{"compound": "HfPd2Pt", "space_group": "Cmcm", "method": "r²SCAN", "hafnium electric field gradient (Vzz) [×10²¹ V/m²]": -8.11, "magnitude of CQ(Hf) [MHz]": 660, "highest-frequency Hf NQR line [MHz]": 141, "palladium electric field gradient (Vzz) [×10²¹ V/m²]": 7.54, "asymmetry parameter of the electric field gradient at Pd": 0.26}
{"compound": "F6 Ni1 Rh1 (0001)", "space_group": "R-3", "system": "Ni-terminated, with 3 F beneath, from the bulk band edges", "method": "r²SCAN", "surface electron affinity χ [eV]": 8.31}
{"compound": "F11 In1 Nb2", "space_group": "Ibam", "method": "r²SCAN", "F 2p orbital occupancy per atom": 5.5, "fluorine 2p band centre (filled states only, valence band top at zero) [eV]": -4.56}
{"compound": "CoNi", "space_group": "R-3m", "method": "r²SCAN", "volume per atom [Å3/atom]": 10.6}
{"compound": "Ag2 Ge1 Se4 Zn1", "space_group": "I-4", "system": "Zn-on-Ge antisite defect (Zn_Ge), under the most favorable growth conditions for the defect", "method": "r2SCAN with HSE06 band edges", "remark": "further charges may be stable", "formation energy (charge -2, Fermi level at VBM) [eV]": 2.56}
{"compound": "LiFePO4", "space_group": "Pnma", "system": "at 300 K", "method": "r2SCAN+U", "median mean free path (MFP) of heat-conducting phonons [nm]": 12, "median group velocity of heat-carrying phonons [km/s]": 3.4, "median lifetime of heat-carrying phonons [ps]": 3.3}
{"compound": "Ba1 Ga2 Ge2 La1", "space_group": "P-3m1", "method": "r2SCAN+D3(BJ)", "DOS within ~0.2 eV of EF [states/eV per atom]": 0.437}
{"compound": "C1 Hf2 P1", "space_group": "R-3m", "method": "r²SCAN", "bare conduction-electron plasma energy Ep [eV]": 5.30, "unscreened plasma energy (minimum over polarisation directions) [eV]": 3.72, "energy of the lowest-lying plasmon [eV]": 20.14, "solar energy absorption of an opaque layer [%]": 51, "visible light transmittance of a 10 nm film [%]": 32, "width of the hyperbolic region [eV]": 0.34}
{"compound": "ordered IrAsTe₀.₂₅Se₀.₇₅", "space_group": "R3", "method": "GGA-PBEsol", "formation energy from the elements [eV per atom]": -0.51}
{"compound": "Al1 O4 Ta1", "space_group": "I4₁md", "system": "temperature: 300", "method": "r²SCAN", "κL along c at 300 K (r2SCAN-BTE) [W/(m·K)]": 10.49, "experimental value": "Al1 O4 Ta1 (C2/m): thermal conductivity = 3.9 W/(m K) (polycrystal, 94.5% dense, 298 K, laser flash with DSC heat capacity)"}
{"compound": "Mo2 S3 Te3 W1", "space_group": "Cm", "system": "nanosheet, 1-layer", "method": "r2SCAN+D3(BJ)", "energy of cleavage [J/m²]": 0.54}
{"compound": "Sb2 Se2 Te1", "space_group": "R-3m", "system": "holes in the valence band", "method": "r2SCAN with spin–orbit coupling", "remark": "The undoped crystal's own electrons and holes change the coefficient by 10 μV/K or more up to 10¹⁹ per cm³ at 600 K and up to 10²⁰ at 900 K, and the second set's often at heavier doping and lower temperature too. Those values, of which some even have their sign reversed, hang on the gap, and on giving electrons and holes the same relaxation time. r2SCAN usually makes a gap too narrow. HSE06 gives these bands a gap of 0.50 eV", "S (900 K, doping 1e+20 cm⁻³) [uV/K]": 287, "S (900 K, doping 1e+21 cm⁻³) [uV/K]": 123}
{"compound": "Cl6 Mg1 Ti1", "space_group": "R-3", "method": "vdW-DF3-opt1", "computed direct gap Eg,dir [eV]": 1.890}
{"compound": "CsSmMnSe3", "space_group": "Cmcm", "method": "r2SCAN+rVV10", "largest local spin moment inside an atomic sphere, neglecting 4f moments [Bohr magnetons]": 4.14}
{"compound": "Ho1 Ni1 Sn1", "space_group": "Pnma", "method": "r²SCAN", "Re εr at 633 nm wavelength": 1.8, "imaginary part of the dielectric function at 633 nm": 16}
{"compound": "Bi3 Sc6 Se2 Te1", "space_group": "C2/m", "method": "r²SCAN", "softest optical mode frequency at q = 0 (negative if unstable) [1/cm]": 58.34}
{"compound": "O3-NaCrO₂", "system": "temp. 600 K", "method": "r2SCAN+U", "median speed of heat-carrying phonons along the lowest-κ direction [km/s]": 2.9, "median lifetime of the phonons responsible for heat conduction along the hardest heat-flow direction [ps]": 4.5}
{"compound": "Sc4SbTe2Se", "space_group": "P2/m", "method": "r²SCAN", "average QTAIM atomic volume of Sc [Å3]": 12.3, "average QTAIM atomic volume of Sb [Å3]": 37.3, "average QTAIM atomic volume of Te [Å3]": 38.2, "average QTAIM atomic volume of Se [Å3]": 30.9}
{"compound": "a-Si₀.₃₆₃₆N₀.₁₈₁₈O₀.₄₅₄₅", "system": "O vacancy defect (Vac_O), avg. over sites", "method": "r²SCAN", "remark": "the same calculation in HSE06 failed its lab check in oxides; a learned potential made the glass", "trap level Et − Ev (+1/+2) [eV]": 0.33, "trap level Et − Ev (0/+1) [eV]": -0.24, "acceptor ionization energy (-1/0) [eV]": 3.98, "trap level Et − Ev (-2/-1) [eV]": 3.49, "trap level Et − Ev (0/+2) [eV]": 0.05, "trap level Et − Ev (-2/0) [eV]": 3.74}
{"compound": "O7 Si2 Sn1 Zr1", "space_group": "C2", "method": "r²SCAN", "hole effective mass at 26° from the normal to the ab plane [mₑ]": 1.2, "mh* (∥ b) [mₑ]": 2.6, "hole eff. mass (5° from [10−1]) [mₑ]": 20}
{"compound": "Ca1 Ge1 Zn1", "space_group": "P6₃/mmc", "method": "r2SCAN with spin–orbit coupling", "remark": "The undoped crystal's own electrons and holes change the coefficient by 10 μV/K or more up to 10²⁰ per cm³ at 300 K, up to 10²⁰ at 600 K and up to 10²⁰ at 900 K, and the second set's often at heavier doping and lower temperature too. Those values, of which some even have their sign reversed, hang on the overlap, and on giving electrons and holes the same relaxation time. r2SCAN can close a real gap. HSE06 gives these bands no gap", "intrinsic σ/τ at 300 K [×10¹⁸ per Ω m s]": 29, "intrinsic σ/τ at 600 K [×10¹⁸ per Ω m s]": 35, "intrinsic σ/τ at 900 K [×10¹⁸ per Ω m s]": 43}
{"compound": "Gd1 O2 Sc1", "space_group": "R-3m", "method": "r²SCAN", "net magnetic moment μ [μB per atom]": 0.00}
{"compound": "Ca2 Pt2 Sr3", "space_group": "C2/c", "method": "r²SCAN", "(ρλ)_max (worst transport axis) [×10⁻¹⁶ Ω m²]": 47.1}
{"compound": "Ge2 Rh2 Th1", "space_group": "I4/mmm", "method": "r²SCAN", "remark": "metallic, and in good metals electrons carry most of the heat", "bulk/shear modulus ratio": 2.14, "speed of sound (longitudinal) [km/s]": 4.92, "transverse speed of sound [km/s]": 2.64, "average elastic wave velocity vm [km/s]": 2.95, "θD [K]": 334, "κL,min [W/(m·K)]": 0.82}
{"compound": "Cu1 Eu1 P1", "space_group": "P6₃/mmc", "method": "r²SCAN", "√⟨u²⟩ per Cartesian component for Eu at 0 K [Å]": 0.036, "√⟨u²⟩ per Cartesian component for Cu at 0 K [Å]": 0.044, "√⟨u²⟩ per Cartesian component for P at 0 K [Å]": 0.050}
{"compound": "R-3m KLuS2(10-14) on I4/mmm KrF2(112)", "method": "r2SCAN+rVV10 with HSE06 band edges", "valence band step from KrF₂ to KLuS₂ [eV]": 2.37, "conduction band step from KrF₂ to KLuS₂ [eV]": 1.01}
{"compound": "F1 I2 In1", "space_group": "Immm", "method": "r2SCAN+rVV10", "formation energy from the elements [eV per atom]": -1.33}
{"compound": "Ba1 Co1 N3", "space_group": "C2/m", "method": "HSE", "computed VBM–CBM gap [eV]": 2.01}
{"compound": "La2 Mg1 Mn1 O6", "space_group": "R-3", "system": "neutral La vacancy defect (Vac_La), La-rich growth conditions", "method": "r2SCAN+U", "Δμ_tot [Bohr magnetons]": 1}
{"compound": "Ac1 Ag1 Mg1 P2", "space_group": "P3m1", "method": "r²SCAN", "bulk modulus B0 [GPa]": 72}
{"compound": "C2 Ga1 Nb3", "space_group": "P6₃/mmc", "method": "r²SCAN", "computed VBM–CBM gap [eV]": 0.00}
{"compound": "ZnGa2SiAs4", "space_group": "I-42m", "system": "interstitial Ag", "method": "a hydrogen-like model (on r2SCAN's band mass)", "remark": "a hydrogen-like estimate", "EC − ED (DD-RSH-CAM) [eV]": 0.01, "deepest defect level from the nearest band edge (DD-RSH-CAM) [eV]": 0.01}